DFT results

| crystal | space group | system | functional | remark | result | measured |
|---|---|---|---|---|---|---|
| ZrIrSi | Pnma | - | r²SCAN | - | incompressibility 215 GPa | - |
| tetragonal V2Re (101) | I4/mmm, #139 | - | LDA | - | specific surface energy 3.80 J m-2 | - |
| rhombohedral Bi6O8S | R-3, #148 | - | LDA | - | calculated electronic band gap 1.74 eV | - |
| orthorhombic SrRuAl4 | Pmma, #51 | - | r²SCAN | - | optical reflectivity R at 450 nm 49 %; optical reflectivity R at 550 nm 49 %; optical reflectivity R at 633 nm 45 %; optical reflectivity R at 650 nm 44 % | - |
| Cu2As2O7 | C2/m | - | r²SCAN | - | atomic volume 11.7 Å3/atom | Cu2As2O7 (C2/c): volume 12.40 Å³/atom (293 K, diffraction) |
| tetragonal Zr3Ni4Sb4 | I-42m, #121 | - | r²SCAN | - | atomic volume 20.1 Å3/atom | - |
| Zn4In2Ga5 | P-1 | - | r²SCAN | - | per-atom electron population of the occupied Zn(3d) states 9.9; DOS-weighted average of E − EF over occupied Zn 3d states -7.75 eV; per-atom electron population of the occupied In(5s) states 1.4; DOS-weighted average of E − EF over occupied In 5s states -4.76 eV; per-atom electron population of the occupied In(5p) states 2.0; DOS-weighted average of E − EF over occupied In 5p states -3.62 eV | - |
| tetragonal Ca5In4Ge | P4/mmm, #123 | - | r²SCAN | - | per-atom electron population of the occupied Ge(4p) states 3.6; DOS-weighted average of E − EF over occupied Ge 4p states -1.89 eV | - |
| Cd(0001) in contact with zinc blende-type SiC(110) | - | - | r2SCAN+rVV10 | this method failed its lab check | interfacial work of separation 1.57 J m-2; adhesion work (no more than twice the surface energy of the metal) 0.92 J m-2; θc 0 ° | - |
| rhombohedral Li2LuHfN3 | R3m, #160 | - | HSE06 | - | calculated electronic band gap 2.37 eV | - |
| Hf2NiIr | P21/m | - | r²SCAN | - | optical reflectivity R at 450 nm 47 %; optical reflectivity R at 550 nm 55 %; optical reflectivity R at 633 nm 57 %; optical reflectivity R at 650 nm 58 % | - |
| Sr3ScRhO6 | R-3c | - | r²SCAN | - | mean linear expansion coefficient α at 1000 K 12.6 ppm/°C; mean linear expansion coefficient α at 1300 K 12.7 ppm/°C | - |
| cubic BaYPt4 | F-43m, #216 | - | r2SCAN-L | - | N(E) within ~0.2 eV of EF 0.723 states/eV per atom | - |
| rhombohedral SrCaNiZn | R3m, #160 | - | r2SCAN+rVV10 | - | mean Bader effective charge QB of Sr 1.06 e; mean Bader effective charge QB of Ca 0.87 e; mean Bader effective charge QB of Ni -1.22 e; mean Bader effective charge QB of Zn -0.71 e | - |
| monoclinic La3C3Cl2 | P21/c, #14 | - | HSE06 | - | calculated electronic band gap 0.00 eV | - |
| tetragonal YAg8Zn4 | I4/mmm, #139 | - | r²SCAN | - | free-carrier plasma frequency 5.88 eV; rms Fermi velocity ⟨v_F²⟩^(1/2) 8.25 ×10⁵ m/s; ρλ 12.3 ×10⁻¹⁶ Ω m²; plasma frequency along the direction where it is lowest 5.86 eV; maximum Drude plasma frequency 5.89 eV; ρλ product along the best axis 12.2 ×10⁻¹⁶ Ω m² | - |
| orthorhombic Ag2SnTeS2 | Cmc21, #36 | - | r2SCAN+rVV10 | - | gravimetric heat capacity at constant volume (298 K) 0.269 J/(g K) | - |
| tetragonal YPd2SiP | I4mm, #107 | - | PBEsol | - | N(E) within ~0.4 eV of EF 0.376 states/eV per atom | - |
| Zn4MnTe4Se | I-4 | - | r2SCAN+rVV10 | without LO-TO splitting | maximum zone-center phonon frequency (no LO-TO splitting) 207 cm⁻¹ | - |
| hexagonal W2IrN (0001) | P-6m2, #187 | - | r²SCAN | - | WF 5.70 eV | - |
| tetragonal CaLa2Pt2 (100) | P4/mbm, #127 | 11.9 Å thick film | vdW-DF-cx | - | WF 2.93 eV | - |
| monoclinic Sb2TeSe2 | C2/m, #12 | - | r2SCAN+rVV10 | - | atomic volume 29.7 Å3/atom | Sb2TeSe2 (R3m): volume 28.79 Å³/atom (diffraction) |
| Hf5NbIn2 | I4/mmm | - | r²SCAN | - | optical reflectivity R at 450 nm 49 %; optical reflectivity R at 550 nm 54 %; optical reflectivity R at 633 nm 57 %; optical reflectivity R at 650 nm 57 % | - |
| orthorhombic MgHgSe2 | Pmn21, #31 | - | r2SCAN+rVV10 | without LO-TO splitting | maximum zone-center phonon frequency (no LO-TO splitting) 290 cm⁻¹ | - |
| Pnnm CuSe2(101) on Fd-3m Si(100) | - | - | r2SCAN+rVV10 | - | minimum distance across the interface d_min 2.22 Å; interface dipole barrier 0.55 eV | - |
| orthorhombic Cs2AgF4 | Cmce, #64 | - | r²SCAN | - | 1D u_rms(Cs) at 0 K 0.048 Å; 1D u_rms(Ag) at 0 K 0.040 Å; 1D u_rms(F) at 0 K 0.077 Å | - |
| orthorhombic scandium sesquitelluride | Fddd, #70 | interstitial H atom | HSE06 | - | (+1/−1) level relative to the valence band maximum 0.38 eV; (+1/−1) level's depth below the conduction band minimum 0.23 eV | - |
| BiScS3 | R3c | - | r²SCAN | - | 1D u_rms(Bi) at 298 K 0.111 Å; 1D u_rms(Sc) at 298 K 0.097 Å; 1D u_rms(S) at 298 K 0.104 Å | - |
| orthorhombic Ca3Ni2Sn2 | Pbcm, #57 | - | r²SCAN | - | atomic volume 23.3 Å3/atom | - |
| monoclinic Na3BN2 | P21/c, #14 | - | r²SCAN | - | root-mean-square displacement of sodium atoms along a at 298 K 0.119 Å; u_rms(Na) along b at 298 K 0.125 Å; rms displacement of Na along c at 298 K 0.115 Å; root-mean-square displacement of boron atoms along a at 298 K 0.095 Å; u_rms(B) along b at 298 K 0.095 Å; rms displacement of B along c at 298 K 0.093 Å | - |
| tetragonal Zr3Ru | P4/mmm, #123 | - | r²SCAN | - | Vzz at the Ru nucleus -1.15 ×10²¹ V/m²; Ru quadrupolar asymmetry parameter ηQ 0.00; magnitude of the Ru quadrupole coupling constant 12.8 MHz; position of the highest-frequency peak in the ruthenium NQR spectrum 3.85 MHz | - |
| tetragonal CaNiGe2Si | I4mm, #107 | - | r²SCAN | - | average interband ε₂ between 800 and 2500 nm 33 | - |